Calculated properties

SCAN run on W-Ni compound W₃Ni (Pm-3m) finished: atomic volume = 14.2 Å³/atom
DFT-PBE run on IrNiPtCu3 (P3m1), 1 + 1 superlattice finished: density ρ = 13.37 g/cm^3, mean nearest-neighbour distance = 2.594 Å, unit-cell parameter a = 2.671 Å, unit cell dimension c = 12.80 Å, average bond length from Pt to its 12 closest atoms = 2.695 Å, average bond length from Ni to its 12 closest atoms = 2.614 Å
DFT-PBE run on In6AlIrSiO8 (F-43m) finished: atomic volume = 15.2 Å³/atom
DFT-r2SCAN run on AgSn₆As₂P (R-3m) finished: ⟨σ_abs⟩/V over the 700–1350 nm band for a small sphere in H₂O = 2.0 μm² per μm³, ⟨σ_abs⟩/V over the 400–700 nm band for a small sphere in H₂O = 8.4 μm² per μm³
r²SCAN+rVV10 run on CsBF4 (I-42m) finished: computed E_g = 8.16 eV
DFT (LDA) run on EuAgAs (P63/mmc), Sn substituting for As, 25% Sn finished: M_tot per cell = 27.42 μ_B, maximum atom-resolved spin moment = 6.724 μ_B
DFT-PBEsol run on tantalum phosphide (TaP) (P6₃/mmc), constrained to the VP lattice finished: computed E_g = 0.00 eV; vs measured: unstrained TaP (I41md): band gap = 0 eV (metallic, no gap)
r²SCAN+rVV10 run on K-Ca-Mg-Bi compound K₂CaMgBi₂ (Pmc2₁) finished: density ρ = 4.67 g/cm^3, E_coh per atom = 2.55 eV per atom
r²SCAN+rVV10 run on La2Ni2I (P63/mmc) finished: atomic volume = 25.6 Å³/atom
DFT-HSE06 run on CuI (P42/mnm) finished: computed direct gap E_g^dir = 2.51 eV; vs measured: CuI (F-43m): band gap = 2.95 eV (298 K)
DFT-HSE06 run on Ca₆SiN₂Se (Cmmm) finished: atomic volume = 21.7 Å³/atom
r²SCAN+U+rVV10 run on Fe₂OCl₄·4H₂O (P-42m) finished: density ρ = 1.98 g/cm^3, formation energy ΔE_cp relative to the most competing phases = 37 meV/atom